{"compound": "CsVCl3", "space_group": "P63/mmc", "system": "at 300 K", "method": "r2SCAN+U+rVV10", "percentage ratio of third-order to harmonic forces under classical thermal sampling": 24, "four-phonon scattering as a percentage of all scattering of heat-carrying phonons": 21, "percentage of κ_lat carried by phonon coherences": 6}
{"compound": "La3Ni8Ga", "space_group": "R3m", "method": "r²SCAN", "cell volume per atom [Å^3/atom]": 15}
{"compound": "TlNp2F8", "space_group": "C2/m", "method": "r2SCAN+U", "Vzz(Tl) [×10²¹ V/m²]": 2.15, "Tl-site field-gradient asymmetry parameter": 0.58}
{"compound": "AgCdGaTe2Se", "space_group": "Cc", "system": "+1.5% biaxial strain in the (100) plane", "method": "HSE06", "calculated band gap [eV]": 0.9}
{"compound": "LiSr2(CN2)I3", "space_group": "Fd-3m", "system": "at 300 K", "method": "r²SCAN", "50% thermal conductivity accumulation frequency at 100 nm grain size [1/cm]": 32, "90% thermal conductivity accumulation frequency at 100 nm grain size [1/cm]": 83}
{"compound": "CoAsTe", "space_group": "P21/c", "method": "r²SCAN", "mean Bader charge on cobalt atoms [e]": 0.16, "mean Bader charge on arsenic atoms [e]": -0.12, "mean Bader charge on tellurium atoms [e]": -0.04}
{"compound": "Mg2Si5N8(310) surface", "space_group": "Cc", "method": "r2SCAN+rVV10", "surface energy γ [J/m^2]": 2.5}
{"compound": "NbV3Fe4Sb4", "space_group": "P-43m", "method": "PBEsol", "lattice thermal conductivity (κxx + κyy + κzz)/3 at room temperature [W m-1 K-1]": 17.36, "average lattice thermal conductivity of the isotopically pure crystal at room temperature [W m-1 K-1]": 17.47}
{"compound": "SrZn2O(TeO3)2", "space_group": "R32", "method": "HSE06", "calculated smallest direct band-gap energy Eg,dir [eV]": 3.90}
{"compound": "Ag2ZnSnS4", "space_group": "I-42m", "system": "missing S atom (VS), in the growth that favours it most", "method": "r2SCAN with HSE06 band edges", "midgap formation energy [eV]": 1.29}
{"compound": "Zr2PdAl3", "space_group": "R-3m", "method": "r²SCAN", "shortest Pd–Al distance [Å]": 2.60, "shortest Zr–Al distance [Å]": 3.07}
{"compound": "BaSrTe2", "space_group": "R-3m", "system": "at 600 K", "method": "r2SCAN+rVV10", "median free path ℓ of the phonons that carry heat [nm]": 14, "v_median of heat-carrying phonons [km s⁻¹]": 1.8, "median τph (heat carriers) [ps]": 7.1}
{"compound": "TaTiCo4Al2", "space_group": "P4/mmm", "method": "PBEsol+DMFT", "largest paramagnetic-state d-shell local moment at long times [μB]": 0.425, "max. d-shell μ_inst [μB]": 1.579, "effective mass enhancement": 1.797}
{"compound": "rock-salt SrS", "space_group": "Fm-3m", "method": "r2SCAN+rVV10 shifted to the HSE06 gap", "zero-frequency electronic refractive index": 2.07, "high-frequency dielectric constant": 4.29, "refractive index at 589 nm": 2.15, "Abbe number Vd": 19, "direct optical absorption onset E_onset at 1 μm⁻¹ [eV]": 3.97, "calculated absorption onset relative to the band gap [eV]": 0.52, "experimental value": "refractive index = 2.107 (at 589 nm, tabulated sodium D-line value), electronic permittivity = 4.36 (rock-salt)"}
{"compound": "alpha-ZnP2O6", "space_group": "C2/c", "system": "In on Zn's site", "method": "HSE06", "remark": "further charges may be stable", "(+1/-1) thermodynamic transition level above the valence band edge [eV]": 5.85, "(+1/-1) thermodynamic transition level below the conduction band edge [eV]": 1.23}
{"compound": "Sc2AuZn", "space_group": "Pmmn", "method": "r²SCAN", "Sc 3d electron count per atom (filled states)": 2.0, "scandium 3d band centre (filled states only, Fermi level at zero) [eV]": -1.95, "Au 5d electron count per atom (filled states)": 9.5, "gold 5d band centre (filled states only, Fermi level at zero) [eV]": -5.27, "Zn 3d electron count per atom (filled states)": 9.9, "zinc 3d band centre (filled states only, Fermi level at zero) [eV]": -7.38}
{"compound": "Y2Rh2Al", "space_group": "Immm", "method": "r²SCAN", "dip position in the reflection spectrum [nm]": 500, "dip reflectance [%]": 42}
{"compound": "CuSe", "space_group": "Cmcm", "method": "r2SCAN+rVV10", "ρ [g/cm^3]": 6.12, "energy relative to competing phases [meV atom⁻¹]": 19, "cohesive energy [eV/atom]": 3.59, "DOS(EF) [per eV per atom]": 0.30, "experimental value": "CuSe (P63/mmc): density = 5.99 g/cm³ (298 K), cohesive energy = 603 kJ/mol (heats of formation)"}
{"compound": "SrO2", "space_group": "Pnma", "system": "O 1s photoelectron line", "method": "HSE06", "binding energy relative to the valence band maximum [eV]": 529.15}
{"compound": "B6As5Sb", "space_group": "Cm", "system": "+2% biaxial strain in the (001) plane", "method": "SCAN+rVV10", "electron effective mass m* [mₑ]": 0.29}
{"compound": "PrMnGeO5", "space_group": "P-1", "method": "r2SCAN+U", "electron effective mass m* [mₑ]": 2.60}
{"compound": "SrBi2SnS6", "space_group": "R3", "method": "r2SCAN+rVV10", "phonon cutoff frequency [1/cm]": 313, "highest long-wavelength LO phonon frequency ωLO [1/cm]": 309, "average phonon frequency [1/cm]": 163, "Debye temperature from the first moment of the phonon density of states [K]": 312, "largest frequency gap in the phonon band structure [1/cm]": 0, "E_ZPE [meV atom⁻¹]": 30.2}
{"compound": "BaAl2GaSi", "space_group": "I4mm", "method": "PBEsol", "lowest zone-centre optic mode frequency (negative when imaginary) [1/cm]": 104.6}
{"compound": "Nb2PtTe6", "space_group": "C2/m", "method": "r2SCAN+rVV10", "ħω_p [eV]": 2.05, "square root of the mean-square Fermi velocity [×10⁵ m/s]": 4.56, "λ × ρ0 [×10⁻¹⁶ Ω m²]": 57.3, "ωp,min [eV]": 0.69, "maximum Drude plasma frequency [eV]": 3.13, "ρλ along the most favorable axis [×10⁻¹⁶ Ω m²]": 26.5}